Computed values

Ir3RhP4S4 (space group R3)
functional: MACE-MPA-0 (machine-learned potential)
volume: 16 Å³ per atom

RbSb (space group P2_12_12_1)
functional: PBEsol
formation energy per atom: -0.4 eV per atom
measured: formation enthalpy -100 kJ/mol (298.15 K, National Bureau of Standards selected value)

V3OI7 (space group P3m1)
functional: HSE06
calculated smallest direct band-gap energy Eg,dir: 1.26 eV

ScZrBi (space group I4/mmm)
functional: PET-OMAD-S (machine-learned potential)
compression modulus: 78 GPa